First-principles data

Compound	Space group	measured	Method	Result
Ti₄CoNi	F4̄3m	-	DFT-r2SCAN	Ti 3d contribution to N(EF) in states per eV per Ti atom 0.88; Co 3d contribution to N(EF) in states per eV per Co atom 0.33; Ni 3d contribution to N(EF) in states per eV per Ni atom 0.50
Ge₂Se₃	P2₁/c	-	r2SCAN+rVV10	energy relative to competing phases 43 meV/atom
P21/m In6S7(001) on Fddd RuAl2(001)	-	-	r2SCAN+rVV10	interface separation energy 1.25 J m⁻²; smallest cross-interface atomic separation 2.25 Å; potential step due to the interface dipole 0.39 eV
Cs₂CePuSe₄	P2/m	-	r2SCAN+rVV10	number of electrons in occupied 5p states per Cs atom 6.0; centre of gravity of the occupied Cs 5p states with respect to the top of the valence band -9.48 eV; number of electrons in occupied 5d states per Ce atom 1.7; number of electrons in occupied 4f states per Ce atom 1.2; centre of gravity of the occupied Ce 4f states with respect to the top of the valence band -0.22 eV; number of electrons in occupied 6d states per Pu atom 2.0
RbPuIrO₆	C2/m	-	r2SCAN+U	density of states at the Fermi level 0.12 per eV per atom
Sc2Rh4GaAl	P4/mmm	-	DFT-r2SCAN	cell volume per atom 14.8 Å3/atom
Ba₃W₂O₉(112̄3)/CaF₂(110) stack	-	-	r2SCAN+rVV10	interface separation energy 0.825 J m⁻²; smallest cross-interface atomic separation 2.18 Å; potential step due to the interface dipole 1.30 eV
B20 RhSi	P2₁3	-	DFT-r2SCAN	Rh 4d contribution to N(EF) in states per eV per Rh atom 0.15; Si 3p contribution to N(EF) in states per eV per Si atom 0.058
Na5SrCl7	Cmcm	-	DFT-r2SCAN	hull distance 13 meV/atom; E_coh per atom 3.51 eV/atom; density 2.45 g/cm³
Sr₃Ti₂O₅F₄	I4/mmm	band gap 3.51 eV (powder, 295 K, diffuse reflectance)	GW (G0W0 from r2SCAN)	calculated smallest direct gap 4.24 eV; Z_VBM 0.73; spectral weight of the quasiparticle peak at the CBM 0.75; bandgap calculated with spin–orbit coupling (SOC) 3.52 eV; calculated Eg^dir (with SOC) 4.22 eV
Mn₂FeZnC	P4/mmm	-	DFT-r2SCAN	magnetic moment per atom 0.00 μB/atom
Tl2NiCrF6	I4/mmm	-	r2SCAN+U	ab-plane hole mass 1.7 m0